First-principles data

According to PET-OMat-S (machine-learned potential), TiZrSi4 (F222) has a volume of 16 Å³/atom.
At the r²SCAN+U level, Mn3CuLi2O8 (C2/m) shows a volume of 10 Å³/atom.
According to DFT-r2SCAN, InCo2Se2 (I4/mmm) has a volume of 20 Å³/atom.
According to DFT-r2SCAN, Be4AgSc (P-6m2) has a volume of 12 Å³/atom.
At the GFN1-xTB (tight binding) level, ruthenia (P4_2/mnm) (biaxial ε_∥ = +1.5%, (001) plane) shows a volume of 11 Å³/atom. Measurements on unstrained RuO2 (P42/mnm) find a volume of 10.45 Å³/atom (diffraction).
At the DFT-r2SCAN level, 3C-carborundum (F-43m) (ε_[110] = +1%, uniaxial) shows a volume of 10 Å³/atom. Experiment gives unstrained SiC (F-43m) a volume of 10.35 Å³/atom (diffraction).
At the r²SCAN+rVV10 level, PdSiBr7 (P-1) shows a volume of 31 Å³/atom.
At the DFT-PBE level, Si3NbN4 (Pm-3m) shows a volume of 10 Å³/atom.
At the DFT-PBEsol level, InGaAlP3 (P3m1) (+2.4% uniaxial strain along [0001]) shows a volume of 22 Å³/atom.
At the DFT-r2SCAN level, PtPaGe (Cm) (spin-unpolarized) shows a volume of 20 Å³/atom.
At the SevenNet-l3i5 (machine-learned potential) level, WNbC2 (P-6m2) shows a volume of 11 Å³/atom.
According to DFT-r2SCAN, lanthanum diantimonide (C2/m) has a volume of 30 Å³/atom.
According to DFT-r2SCAN, Sn2GaIrAc (I4mm) has a volume of 24 Å³/atom.
At the DFT-r2SCAN level, ZrO(SO4) (C2/c) shows a volume of 14 Å³/atom.
According to DFT-PBEsol, zinc-blende BP (F-43m) (+1.5% biaxial strain in the (110) plane) has a volume of 12 Å³/atom. When unstrained BP (F-43m) is measured, the volume is 11.68 Å³/atom (diffraction).
According to DFT-PBE, Ta4LuB5 (Imma) has a volume of 13 Å³/atom.
According to DFT-r2SCAN, Fe3Ti3C (Fd-3m) has a volume of 13 Å³/atom.
At the DFT-HSE06 level, TaBiRa2O6 (Fm-3m) shows a volume of 16 Å³/atom.
At the DFT-r2SCAN level, Sr3Si2N2 (P2_1/m) shows a volume of 22 Å³/atom.
According to PET-OMAD-S (machine-learned potential), nickel disilicide (Fm-3m) (under 8 GPa pressure) has a volume of 12 Å³/atom. As measured, NiSi2 (Fm-3m) at ambient pressure has a volume of 13.17 Å³/atom (diffraction).
According to r²SCAN+rVV10, Ca5MgP4 (P21/m) has a volume of 24 Å³/atom.
According to DFT-r2SCAN, Pt3ThLa3 (R-3c) has a volume of 28 Å³/atom.
According to DFT-r2SCAN, Lu3S4 (I4/mmm) has a volume of 22 Å³/atom.
At the r²SCAN+U+rVV10 level, tungsten(III) fluoride (Im-3) shows a volume of 15 Å³/atom.